{"formula": "tetragonal CdAs2 (100) on a cubic GaAs (111)B substrate", "xc": "r2SCAN+rVV10 with HSE06 band edges", "valence band discontinuity ΔEv (positive if higher in the film) [eV]": -0.385, "conduction band discontinuity ΔEc (positive if higher in the film) [eV]": -0.781}
{"formula": "tetragonal RhFeZrSc", "sg": "P4mm", "xc": "r2SCAN", "mean Bader effective charge QB of Sc [e]": 1.50, "mean Bader effective charge QB of Zr [e]": 1.40, "mean Bader effective charge QB of Fe [e]": -1.32, "mean Bader effective charge QB of Rh [e]": -1.57}
{"formula": "Tl2AsOF5", "sg": "I4mm", "xc": "r2SCAN+rVV10 shifted to the HSE06 gap", "refractive index for 589 nm light polarised normal to the c axis": 1.80, "nc(589 nm)": 1.76}
{"formula": "triclinic Zr3HfO8", "sg": "P1", "case": "Nb_{Zr}, crystallographic site 1a located at 0.53, 1.0, 0.5", "xc": "r2SCAN with HSE06 band edges", "(0/-1) thermodynamic transition level above the valence band edge [eV]": 4.23}
{"formula": "SrYB12", "sg": "Fm-3m", "xc": "r2SCAN", "D(EF) [per eV per atom]": 0.067}
{"formula": "monoclinic AuGe2Se2", "sg": "C2/m", "xc": "r2SCAN+rVV10", "ε2^inter(3 eV)": 16, "ε2^inter(5 eV)": 9.5}
{"formula": "YPd3Ga2", "sg": "P63/mmc", "xc": "r2SCAN", "V/N [A^3/atom]": 17.1}
{"formula": "tetragonal Al6CuBa", "sg": "P4/mmm", "xc": "r2SCAN", "average QTAIM atomic volume of Ba [Å3]": 25.7, "average QTAIM atomic volume of Cu [Å3]": 24.5, "average QTAIM atomic volume of Al [Å3]": 18.8}
{"formula": "monoclinic FeHP2O7", "sg": "P21/c", "xc": "r2SCAN+U", "elastic stiffness constant C44 [GPa]": 41.5, "elastic stiffness constant C55 [GPa]": 31.9, "elastic stiffness constant C66 [GPa]": 38.0, "elastic stiffness constant C15 [GPa]": 0.0, "elastic stiffness constant C25 [GPa]": 4.5, "elastic stiffness constant C35 [GPa]": 2.7}
{"formula": "monoclinic InAg2S3", "sg": "Cc", "xc": "r2SCAN", "4d orbital population per Ag atom (occupied states)": 9.7, "band center ε_4d − EF of occupied Ag states [eV]": -3.42, "5s orbital population per In atom (occupied states)": 1.0, "band center ε_5s − EF of occupied In states [eV]": -6.59, "5p orbital population per In atom (occupied states)": 1.5, "3p orbital population per S atom (occupied states)": 4.8}
{"formula": "cubic Nb4ZnTe8", "sg": "F-43m", "xc": "r2SCAN+rVV10", "modulus of rigidity (G) [GPa]": 33.9, "E-modulus [GPa]": 85.2, "Poisson's coefficient ν": 0.26, "ρ_calc [g/cm3]": 6.91, "bulk modulus −V(∂P/∂V) [GPa]": 58.6, "universal anisotropy factor AU": 0.05}
{"formula": "monoclinic Al4Tc", "sg": "Cm", "xc": "r2SCAN", "ε2^inter(0.5 eV)": 29, "ε2^inter(0.75 eV)": 22, "ε2^inter(1 eV)": 18, "ε2^inter(1.25 eV)": 17, "ε2^inter(1.5 eV)": 17, "ε2^inter(2 eV)": 19}
{"formula": "Sc2Ni2Zn", "sg": "Immm", "xc": "HSE06", "calculated Eg [eV]": 0.00}
{"formula": "film of TiSi2 (001) (Cmcm) on hexagonal MoSe2 (0001)", "xc": "r2SCAN+rVV10", "remark": "this method failed a lab check: work of separation", "ideal work of separation [J m⁻²]": 0.55}
{"formula": "triclinic Sn2PuKCl8", "sg": "P-1", "xc": "r2SCAN+U", "3p orbital population per K atom (occupied states)": 6.0, "occupied K 3p band center relative to the valence band maximum [eV]": -12.45, "6d orbital population per Pu atom (occupied states)": 1.7, "5f orbital population per Pu atom (occupied states)": 5.2, "occupied Pu 5f band center relative to the valence band maximum [eV]": -0.54, "5s orbital population per Sn atom (occupied states)": 1.9}
{"formula": "P-4m2 InGaAs2(100) [zincblende (110)] on P4/nmm AgLaOS(102)", "xc": "r2SCAN+rVV10 with HSE06 band edges", "valence band discontinuity ΔEv (positive if higher in the film) [eV]": 1.22, "conduction band discontinuity ΔEc (positive if higher in the film) [eV]": -0.61}
{"formula": "monoclinic IrSc4Sb", "sg": "P21/m", "xc": "r2SCAN", "net μ_spin (SOC) [μB per formula unit]": 1.16}
{"formula": "rhombohedral Nb3TaLi4O12", "sg": "R3", "case": "CB electrons", "xc": "r2SCAN + spin-orbit coupling", "thermopower at 300 K for a doping level of 1e+18 cm⁻³ [μV/K]": -719, "thermopower at 300 K for a doping level of 1e+19 cm⁻³ [μV/K]": -520, "thermopower at 300 K for a doping level of 1e+20 cm⁻³ [μV/K]": -324, "thermopower at 300 K for a doping level of 1e+21 cm⁻³ [μV/K]": -146}
{"formula": "matlockite-type SrBrF", "sg": "P4/nmm", "case": "holes", "xc": "r2SCAN + spin-orbit coupling", "thermopower at 300 K for a doping level of 1e+18 cm⁻³ [μV/K]": 654, "thermopower at 300 K for a doping level of 1e+19 cm⁻³ [μV/K]": 457, "thermopower at 300 K for a doping level of 1e+20 cm⁻³ [μV/K]": 268, "thermopower at 300 K for a doping level of 1e+21 cm⁻³ [μV/K]": 120}
{"formula": "Mn4Co3Ni", "sg": "I4/mmm", "xc": "r2SCAN", "ε2^inter(3 eV)": 23, "ε2^inter(5 eV)": 6.9}
{"formula": "orthorhombic Fe2BaSe3", "sg": "Pnma", "experimental value": "ordered moment 2.8 μB (orthorhombic Pnma, powder, for Fe, neutron scattering)", "xc": "B3LYP", "Fe spin moment [Bohr magnetons]": 3.36}
{"formula": "tetragonal TiSrO3", "sg": "P4mm", "case": "H_{i}, defect formation energy minimized over growth conditions", "xc": "r2SCAN with HSE06 band edges", "remark": "By its imaginary polar vibration the perfect crystal would distort at 0 K, and these numbers are for the undistorted form", "formation energy ΔEf with the Fermi level at the center of the bandgap [eV]": 0.46}
{"formula": "Sc2CO", "sg": "R-3m", "xc": "HSE06 with spin-orbit coupling where it matters, over all directions", "CBM effective mass [mₑ]": 0.25}
{"formula": "CeCo2Si2", "sg": "I4/mmm", "experimental value": "volume 15.34 Å³/atom (diffraction)", "xc": "r2SCAN", "V/N [A^3/atom]": 15.3}